Dy(CrGe)6 (P6/mmm, Z = 1, polycrystal, powder X-ray diffraction) was studied experimentally, and its unit cell volume equals 191.2 Å³.